Ti3Zn2In2 (Cmmm); r²SCAN; EFG tensor eigenvalue Vzz for Zn: 3.48 ×10²¹ V/m²; EFG asymmetry (Zn): 0.71; unsigned quadrupole coupling constant (QCC) of Zn: 10.3 MHz; highest-frequency Zn NQR line: 2.85 MHz; EFG tensor eigenvalue Vzz for In: -11.6 ×10²¹ V/m²; EFG asymmetry (In): 0.39
GdFeC2 (Amm2); r²SCAN (remark: metallic, and in good metals electrons carry most of the heat); B/G: 1.59; vl: 5.92 km/s; transverse sound velocity: 3.46 km/s; average sound speed v_avg: 3.84 km/s; θD: 489 K; κph,min: 1.3 W/m·K
m-HfO2, C–Lu complex (C_O–Lu_Hf); HSE; metastable (0/−) CTL above the VBM: 3.46 eV; metastable (0/−) CTL below the CBM: 2.22 eV; metastable (−/2−) CTL above the VBM: 3.44 eV; metastable (−/2−) CTL below the CBM: 2.24 eV; metastable (2−/3−) CTL above the VBM: 3.41 eV; metastable (2−/3−) CTL below the CBM: 2.28 eV
La3IrPt2Zn3 (P-62m); r²SCAN; average QTAIM atomic volume of La: 21.2 Å³; average QTAIM atomic volume of Ir: 25.3 Å³; average QTAIM atomic volume of Pt: 27.7 Å³; average QTAIM atomic volume of Zn: 16.6 Å³
HfPo (001) (Fm-3m), 5.9 Å film; GGA-PBEsol (remark: doubtful); electronic density of states near the Fermi level (within about 0.2 eV): 1.119 states/eV per atom
Tl3AgPu2O9 (P-3m1); r2SCAN+U; magnitude of the Pu spin magnetic moment with spin-orbit coupling: 1.28 Bohr magnetons
NbSbO4 (Pna21), interstitial O (O_i), in the growth that favours it most; r2SCAN with HSE06 band edges (remark: further charges may be stable); ΔEf(q = 0) with the Fermi energy at the VBM: 1.91 eV; ΔEf(q = -2) with the Fermi energy at the VBM: 5.82 eV
ZrFeRhAl (F-43m), at 600 K; r²SCAN; wavenumber below which modes carry 50% of the heat in a polycrystal with 100 nm grains: 119 1/cm; wavenumber below which modes carry 90% of the heat in a polycrystal with 100 nm grains: 225 1/cm
Ga-jadeite (NaGaSi2O6); r²SCAN; Na a-axis RMS displacement at 298 K: 0.132 Å; rms displacement of Na along the b axis at 298 K: 0.092 Å; rms displacement of Na along c at 298 K: 0.107 Å; Ga a-axis RMS displacement at 298 K: 0.064 Å; rms displacement of Ga along the b axis at 298 K: 0.065 Å; rms displacement of Ga along c at 298 K: 0.062 Å
CrSb2 (Pnn2), -1% uniaxial strain along [100]; GGA-PBEsol; average volume per atom: 21.9 Å3/atom; vs measured: unstrained CrSb2 (Pnnm): volume = 22.59 Å³/atom (diffraction)
Ag2ZnSiS4 (Pc), Cd substituting for Zn, 1 in 4; LDA; computed largest gap near EF: 1.341 eV; computed occupied-unoccupied gap: 1.341 eV; vs measured: undoped Ag2ZnSiS4 (monoclinic, Pc): band gap = 3.28 eV (direct)
Ca3Hg2In (P4/mmm); r²SCAN; Ca-3d N(EF) per eV per Ca atom: 0.43; Hg-5d N(EF) per eV per Hg atom: 0.011; In-5s N(EF) per eV per In atom: 0.050; In-5p N(EF) per eV per In atom: 0.48
SrLa2Au2 (P4/mbm); r²SCAN; optical absorption per unit volume of a small spherical particle in water between 400 and 700 nm: 35 μm²/μm³; optical absorption per unit volume of a small spherical particle in water between 700 and 1350 nm: 5.7 μm²/μm³
Sc3P (Pnma), neutral Sc vacancy (V_Sc) (14-fold site), 32-atom cell; r2SCAN+rVV10; electronic density of states near the Fermi level (within about 0.4 eV): 0.978 states/eV per atom
Au3Ag2Sn (R32); GGA-PBEsol; lowest zone-center optical phonon frequency (negative if imaginary): 52.63 1/cm; phonon contribution to the basal-plane electrical resistivity at 300 K: 13.39 μΩ·cm; phonon-induced electrical resistivity in the c direction at 300 K: 15.47 μΩ·cm; total EPC strength λ: 0.357; electron mean free path at 300 K: 12.89 nm
Bi2CdGeO6 (Pbcn); r²SCAN; EFG tensor eigenvalue Vzz for Ge: -3.05 ×10²¹ V/m²; EFG asymmetry (Ge): 0.70; unsigned quadrupole coupling constant (QCC) of Ge: 14.4 MHz; highest-frequency Ge NQR line: 2.31 MHz
TiTaPdPt (P4mm); r²SCAN; absorptive part of the interband relative permittivity at 3 eV: 18; absorptive part of the interband relative permittivity at 5 eV: 12
Cu2GeTe3 (Imm2), +2% biaxial strain in the (010) plane; r²SCAN; lowest zone-center optical phonon frequency (negative if imaginary): 50.47 1/cm
K2RaNb2O7 (I4/mmm); r²SCAN; average volume per atom: 15.0 Å3/atom
K2NaYI6 (R3); GGA-PBEsol; computed largest gap near EF: 3.395 eV; computed occupied-unoccupied gap: 3.395 eV
LuPtP (Amm2); r2SCAN+SOC; electronic density of states near the Fermi level (within about 0.4 eV): 0.335 states/eV per atom
SrCaHfTiO6 (F-43m); r²SCAN; VB1–VB2 splitting: 0.00 eV
Ni2Rh3 (C2/m); r²SCAN; Curie temp.: 452 K; mean-field transition temperature TMF: 615 K; Curie–Weiss temperature: 610 K; spin-wave bandwidth: 763 meV
RhOF (Pmmn); r2SCAN+rVV10; formation energy: -1.27 eV per atom
β-WO3 (Pbcn), at 3 GPa; GGA-PBEsol; lowest zone-center optical phonon frequency (negative if imaginary): -48.45 1/cm
Cs2Mg3NpF12 (R-3m); r2SCAN+U; magnitude of the Np spin magnetic moment with spin-orbit coupling: 2.47 Bohr magnetons; net μ_spin (SOC): 2.87 μB per formula unit
VFeCu (Cmcm); r²SCAN; resistivity–mean free path product along the worst axis: 18.9 ×10⁻¹⁶ Ω m²; transport spin polarisation: -10 %
CaZnSi (Pnma); r²SCAN; L* value: 78; CIELAB a*: -3; colour coordinate b*: -3; C*: 4
Mn3P (I-4), -0.8% uniaxial strain along [001]; r²SCAN; electronic density of states near the Fermi level (within about 0.4 eV): 0.578 states/eV per atom; spin polarisation near the Fermi level: -18.82 %; maximum site-projected spin moment: 3.416 Bohr magnetons
Sr2IrB10 (Pbam); r²SCAN; resistivity–mean free path product along the worst axis: 44.5 ×10⁻¹⁶ Ω m²
Cu9Ga2Al (P4/mmm); r²SCAN; closest Cu–Al contact distance: 2.57 Å; nearest-neighbour spacing d(Cu–Cu): 2.57 Å; closest Cu–Ga contact distance: 2.58 Å
Sc2NiCu (P4/mmm); r²SCAN; average volume per atom: 16.3 Å3/atom